Computed values

r2SCAN+rVV10 run on HfGeTe (#129) finished: theoretical band gap with spin-orbit coupling = 0.00 eV
DFT-HSE06 run on La2Rh3Bi5 (#36) finished: theoretical band gap with spin-orbit coupling = 0.00 eV
DFT-r2SCAN run on BaIrO3 (#194) finished: theoretical band gap with spin-orbit coupling = 0.00 eV [experiment: BaIrO3 (9R, C2/m): optical gap = 0.15 eV (single crystal, approximate, gap opening below the 180 K magnetic transition)]
DFT-HSE06 run on Sb2S1.5Se1.5 (#62), disordered solid solution finished: theoretical band gap with spin-orbit coupling = 1.56 eV, theoretical least direct gap = 1.76 eV, theoretical gap bowing = 0.18 eV [experiment: Sb2S1.5Se1.5 (alloy, Pnma): band gap = 1.33 eV (nanostructure, optical absorption)]
DFT-r2SCAN run on Ag2HgGeO4 (#42) finished: theoretical band gap with spin-orbit coupling = 0.00 eV
r2SCAN+rVV10 run on ZrTi2Te4 (#12) finished: theoretical band gap with spin-orbit coupling = 0.00 eV
DFT-r2SCAN run on CaMgPb (Pnma) finished: theoretical band gap with spin-orbit coupling = 0.00 eV
DFT-HSE06 run on In0.2Lu1.8Si2O7 (#12), disordered solid solution finished: theoretical band gap with spin-orbit coupling = 5.96 eV, theoretical gap bowing = 3.61 eV, bowing with spin-orbit coupling = 3.67 eV
DFT-HSE06 run on Au0.5Cu1.5O (#224), disordered solid solution finished: theoretical band gap with spin-orbit coupling = 1.57 eV, theoretical gap bowing = 0.57 eV, bowing with spin-orbit coupling = 0.45 eV
r2SCAN+rVV10 run on Sr6BiSe4 (#63) finished: theoretical band gap with spin-orbit coupling = 0.00 eV
DFT-HSE06 run on Na4InRh3O8 (#166) finished: theoretical band gap with spin-orbit coupling = 3.19 eV
DFT-r2SCAN run on Zr3Rh2IrZn3 (#189) finished: theoretical band gap with spin-orbit coupling = 0.00 eV
DFT-HSE06 run on HgTe0.262Se0.738 (#154), disordered solid solution finished: theoretical band gap with spin-orbit coupling = 1.20 eV, theoretical least direct gap = 1.35 eV, theoretical gap bowing = 0.36 eV
DFT-HSE06 run on MgSiAs0.233P1.767 (#122), disordered solid solution finished: theoretical band gap with spin-orbit coupling = 1.93 eV, theoretical gap bowing = 0.30 eV
DFT-HSE06 run on Bi2S0.75Se2.25 (Pnma), random alloy finished: theoretical band gap with spin-orbit coupling = 1.20 eV, theoretical least direct gap = 1.76 eV, theoretical gap bowing = 0.25 eV
DFT-r2SCAN run on NiPt5 (C2/m) finished: theoretical band gap with spin-orbit coupling = 0.00 eV
DFT-HSE06 run on Sr3Y3ScTe8 (#166) finished: theoretical band gap with spin-orbit coupling = 0.00 eV
DFT-r2SCAN run on Mg3IrPd2In3 (P-62m) finished: theoretical band gap with spin-orbit coupling = 0.00 eV
DFT-HSE06 run on HfS2.25Se0.75 (#11), disordered solid solution finished: theoretical band gap with spin-orbit coupling = 1.77 eV, theoretical least direct gap = 1.84 eV, theoretical gap bowing = 0.30 eV
DFT-r2SCAN run on HfMnNi6 (#123) finished: theoretical band gap with spin-orbit coupling = 0.00 eV
DFT-r2SCAN run on La2Ag2Au3 (#63) finished: theoretical band gap with spin-orbit coupling = 0.00 eV
DFT-r2SCAN run on CaBiRhO6 (#163) finished: theoretical band gap with spin-orbit coupling = 0.00 eV
DFT-r2SCAN run on Ra2LuPoO6 (#225) finished: theoretical band gap with spin-orbit coupling = 0.00 eV
HSE06 (with r2SCAN's spin-orbit coupling added) run on rhombohedral BiAlO3 (R3c), gap: HSE06, wavelength: 589, thickness: 500 finished: theoretical band gap with spin-orbit coupling = 3.62 eV, theoretical excess of the least direct gap over the band gap with spin-orbit coupling = 0.02 eV